DFT results

formula & symmetry & system & functional & result & experimental value \\
\hline
AgCuF3 & C2/c & - & r²SCAN & theoretical density 6.13 g cm⁻³; signed distance to the hull of all other phases (positive above) -22 meV per atom; atomisation energy per atom 3.46 eV atom⁻¹ & - \\
cubic Ca3PCl3 & - & (001)-plane biaxial strain: +1.5% & GGA-PBEsol & theoretical density 2.341 g cm⁻³; ⟨dNN⟩ 2.810 Å; shortest center-to-vertex distance in the P coordination polyhedron 2.802 Å; maximum first-shell bond length around phosphorus 2.855 Å; lattice strain Δd/d0 of the (001) planes -0.386 % & - \\
Sc3Ti2Sb3 & P63/mcm & - & GGA-PBEsol & net magnetization 0.0 Bohr magnetons per atom & - \\
Al2 H8 K1 Na1 & No. 148 & - & r²SCAN & net magnetization 0.0 Bohr magnetons per atom & - \\
magnesium germanium nitride (MgGeN2) & No. 166 & - & GGA-PBEsol & calculated minimum vertical band gap 2.828 eV & MgGeN2 (Pna21): band gap 4.28 eV (film, optical transmittance) \\
beta1-Cu3Al & Fm-3m & - & PET-OMat-S (machine-learned potential) & lowest optical phonon frequency at Γ (imaginary shown as negative) 155.0 cm-1 & - \\
YSeF & P-6m2 & temperature: 300, bands: hse06, carriers: holes, doping: 19 & AMSET (r²SCAN's bands fitted to HSE06's, with spin-orbit coupling) & thermoelectric power from AMSET for 10¹⁹ holes/cm³ at 300 K 233 μV K⁻¹; AMSET power factor S²σ at optimal hole doping at 300 K 5.8 μW/(cm K²); p-type zT_max at 300 K for an assumed κ_lat 0.13 & - \\
Mo1 O8 Ta1 V1 & No. 8 & uniaxial strain ∥ [001]: +2% & r²SCAN+rVV10 & CBM effective mass 1.30 m0 & - \\
B2 MgLa & Pm-3m & - & GGA-PBE & DOS near EF (about ±0.2 eV) 1.062 states/eV per atom; Fermi velocity averaged over the Fermi surface 3.370 10⁵ m/s; isotropically averaged Drude plasma energy 3.563 eV; bulk resistivity × MFP, directional mean 15.41 10⁻¹⁶ Ω m² & - \\
B1 Li6 N3 & No. 166 & - & r²SCAN & theoretical density 1.65 g cm⁻³; signed distance to the hull of all other phases (positive above) 69 meV per atom; atomisation energy per atom 3.69 eV atom⁻¹ & - \\
calcium iodide (CaI2) & No. 227 & - & r²SCAN+rVV10 & average volume per atom 41 Å^3/atom & - \\
Ce1 Ge3 Ni5 & No. 63 & - & r²SCAN & site magnetic moment (max.) 0.94 μB; spin polarization ratio at the Fermi energy (absolute value) 0.0 % & - \\